Computed values

In the lab, SrF2 (Fm-3m) shows a volume of 16.26 Å³/atom (diffraction). Calculations on cubic SrF$_2$ (#225) with r²SCAN+rVV10 yield a volume per atom of 16.0 A^3/atom.

Measurements on LiF (Fm-3m) at ambient pressure find a volume of 8.17 Å³/atom (diffraction). Calculations on griceite (LiF) (at 1.5 GPa) with PET-MAD-S 1.6 (machine-learned potential) yield a volume per atom of 7.9 A^3/atom.

Calculations on A15 AlMo$_3$ (at 3 GPa) with GGA-PBEsol yield a volume per atom of 14.7 A^3/atom.

Calculations on BiBr$_2$F (#71) with optB86b-vdW yield a volume per atom of 29.8 A^3/atom.

Experimentally, Ge (Fd-3m) at ambient pressure has a volume of 22.63 Å³/atom (298 K, diffraction). Calculations on Ge-I (at 1 GPa) with RPBE yield a volume per atom of 24.2 A^3/atom.

With MACE-MPA-0 (machine-learned potential), we obtain for the Ta-W-V-Ru compound TaWVRu (#216) a volume per atom of 15.4 A^3/atom.

Calculations on the lanthanum indium iodide La$_2$In$_2$I (#194) with r²SCAN+rVV10 yield a volume per atom of 32.1 A^3/atom.

In experiments on unstrained GaAs (F-43m), the volume is 22.59 Å³/atom (diffraction). Calculations on ZB GaAs (under biaxial strain of +4.5% in the (001) plane) with GFN1-xTB (tight binding) yield a volume per atom of 25.0 A^3/atom.

When CaMg2Sb2 (P-3m1) is measured, the volume is 28.51 Å³/atom (diffraction). Calculations on the calcium magnesium antimonide CaMg$_2$Sb$_2$ (#164) with PET-OMat-S (machine-learned potential) yield a volume per atom of 28.9 A^3/atom.

With r²SCAN+rVV10, we obtain for PbAl2S4 (I-4) a volume per atom of 23.6 A^3/atom.

Calculations on L10 GaMn (#123) with GGA-PBE yield a volume per atom of 13.4 A^3/atom.

With r²SCAN, we obtain for Co2Ni (Immm) a volume per atom of 10.6 A^3/atom.

Experimentally, CuCl (P63mc) has a volume of 21.25 Å³/atom (diffraction). With PBE+D3(BJ), we obtain for wurtzite CuCl (P63mc) a volume per atom of 19.1 A^3/atom.

Experimentally, unstrained ZnCu (Pm-3m) has a volume of 12.77 Å³/atom (diffraction). Calculations on β-brass (ZnCu) (#221) (under biaxial strain of +1% in the (111) plane) with GGA-PBE yield a volume per atom of 13.3 A^3/atom.

Experimentally, unstrained Ta2C (P-3m1) has a volume of 13.77 Å³/atom (293 K, diffraction). Calculations on anti-CdI2-type Ta$_2$C (under biaxial strain of -1.2% in the (0001) plane) with r²SCAN yield a volume per atom of 13.6 A^3/atom.

Calculations on the rubidium strontium cadmium oxide Rb$_4$SrCd$_4$O$_7$ (#15) with r²SCAN yield a volume per atom of 19.4 A^3/atom.

Calculations on the scandium indium nitride ScInN$_2$ (#156) with r²SCAN yield a volume per atom of 14.9 A^3/atom.

With GGA-PBE, we obtain for YThW2N6 (Imm2) a volume per atom of 12.3 A^3/atom.

Calculations on the barium scandium sulfide Ba$_2$Sc$_2$S$_5$ (#46) with r²SCAN+rVV10 yield a volume per atom of 27.2 A^3/atom.

Calculations on the lithium molybdenum oxide LiMo$_2$O$_4$ (#2) with r²SCAN+U yield a volume per atom of 10.7 A^3/atom.

Calculations on the scandium gold oxide ScAuO$_2$ (#194) with GGA-PBEsol yield a volume per atom of 13.6 A^3/atom.

Calculations on the rubidium silver antimonide Rb$_2$AgSb (#63) with r²SCAN+rVV10 yield a volume per atom of 36.9 A^3/atom.

Calculations on the Sc-Mo-Ru compound Sc$_5$Mo$_4$Ru$_6$ (#139) with GGA-PBEsol yield a volume per atom of 15.6 A^3/atom.

Measurements on InP (F-43m) find a volume of 25.41 Å³/atom (diffraction). Calculations on WZ InP with CHGNet 0.3.0 (machine-learned potential) yield a volume per atom of 26.4 A^3/atom.

With r²SCAN+rVV10, we obtain for La$_2$CaGeCl$_4$ (#166) a volume per atom of 27.2 A^3/atom.

When unstrained K2Te (Fm-3m) is measured, the volume is 45.15 Å³/atom (diffraction). Calculations on the potassium telluride K$_2$Te (#225) (uniaxial strain ∥ [001]: +1%) with WC yield a volume per atom of 44.8 A^3/atom.

With r²SCAN, we obtain for the hafnium beryllium silicide Hf$_2$BeSi (#31) a volume per atom of 16.2 A^3/atom.

Calculations on the potassium cobalt manganese sulfide K$_3$CoMnS$_3$ (#6) with r²SCAN yield a volume per atom of 25.7 A^3/atom.

With r²SCAN, we obtain for LaPtZnSi2 (I4mm) a volume per atom of 18.8 A^3/atom.

With GGA-PBEsol, we obtain for Mo$_2$Ti$_4$CN (#164) a volume per atom of 12.9 A^3/atom.

In experiments on Rh3YB (Pm-3m), the volume is 14.44 Å³/atom (diffraction). With PET-OMAD-S (machine-learned potential), we obtain for perovskite-type Rh$_3$YB a volume per atom of 14.3 A^3/atom.

With PET-OMAD-S (machine-learned potential), we obtain for L12 Cu$_3$Pt (at 1.5 GPa) a volume per atom of 12.2 A^3/atom.